Simulation summary

rhombohedral bismuth selenide in #166 by r2SCAN+D3, Reuss's bound, as under hydrostatic pressure → bulk modulus B 29 GPa; vs experimental value: bulk modulus = 53 GPa (rhombohedral tetradymite, 300 K, high-pressure powder XRD)
LaRuC₂ in #38 by PET-OMAD-S (machine-learned potential) → bulk modulus B 148 GPa
Rh2CrGa in I4/mmm by r²SCAN → bulk modulus B 208 GPa
V₃C in #63 by r²SCAN → bulk modulus B 259 GPa
In₂AlGaTeSe₃ in #8 by PET-MAD-S 1.6 (machine-learned potential) → bulk modulus B 21 GPa
Ca₃Fe₂(SeO₃)₆ in #167 by r2SCAN+U → bulk modulus B 58 GPa
SrPdZnGa2 in I-4m2 by PET-OMAD-S (machine-learned potential) → bulk modulus B 66 GPa
Ta₆B₄C₅ in #12 by r²SCAN → bulk modulus B 318 GPa
HfPd₅As in #123 by r²SCAN → bulk modulus B 169 GPa
Cs₂RbLuF₆ in #225 by r²SCAN → bulk modulus B 33 GPa
CaTi₂NbIn₂ in #123 by GGA-PBEsol → bulk modulus B 80 GPa
BaPtGaSn₂ in #107 by r²SCAN → bulk modulus B 68 GPa
Sc12HfAl3 in P4/mmm by r²SCAN → bulk modulus B 64 GPa
KBa₂AlTe₄ in #62 by r2SCAN+rVV10 → bulk modulus B 26 GPa
Mg3Ga2S6 in R-3m by r²SCAN → bulk modulus B 36 GPa
FePdAl₂ in #123 by GGA-PBEsol → bulk modulus B 184 GPa
Ti3Cu3O in Fd-3m by r²SCAN → bulk modulus B 167 GPa
zinc-blende mercury telluride by revPBE → bulk modulus B 30 GPa; vs experimental value: bulk modulus = 42.3 GPa (zincblende)
Nb₂Ge in #62 by r²SCAN → bulk modulus B 188 GPa
BaSrSn₂Se₄ in #10 by r2SCAN+rVV10 → bulk modulus B 48 GPa
FeGa in #221 by GGA-PBEsol → bulk modulus B 200 GPa
AgNi3Al4 in P4/mmm by HSE → bulk modulus B 151 GPa
Ag₂BeSiTe₄ in #121 by r2SCAN+rVV10 → bulk modulus B 52 GPa
CaCu₂BS₄ in #121 by r²SCAN → bulk modulus B 81 GPa
CuH₂C₁₀O₄F₁₂ in #2 by r2SCAN+rVV10 → bulk modulus B 13 GPa
iron chromite (FeCr₂O₄) in #141 by r2SCAN+U → bulk modulus B 193 GPa; vs experimental value: FeCr2O4 (phase not stated): bulk modulus = 203.3 GPa (293 K, cubic, from single-crystal elastic constants)
CaSn2 in R-3m by HSE → bulk modulus B 40 GPa
WMoRuPt in Pmmm by r²SCAN → bulk modulus B 315 GPa
ZrPd₂Au in #139 by PET-OMat-S (machine-learned potential) → bulk modulus B 161 GPa
Sr3(BO3)2 in Pnnm by r²SCAN → bulk modulus B 85 GPa
KNaTe in #62 by r2SCAN+rVV10 → bulk modulus B 20 GPa
Mo₂Ni₆P₃ in #59 by r²SCAN → bulk modulus B 239 GPa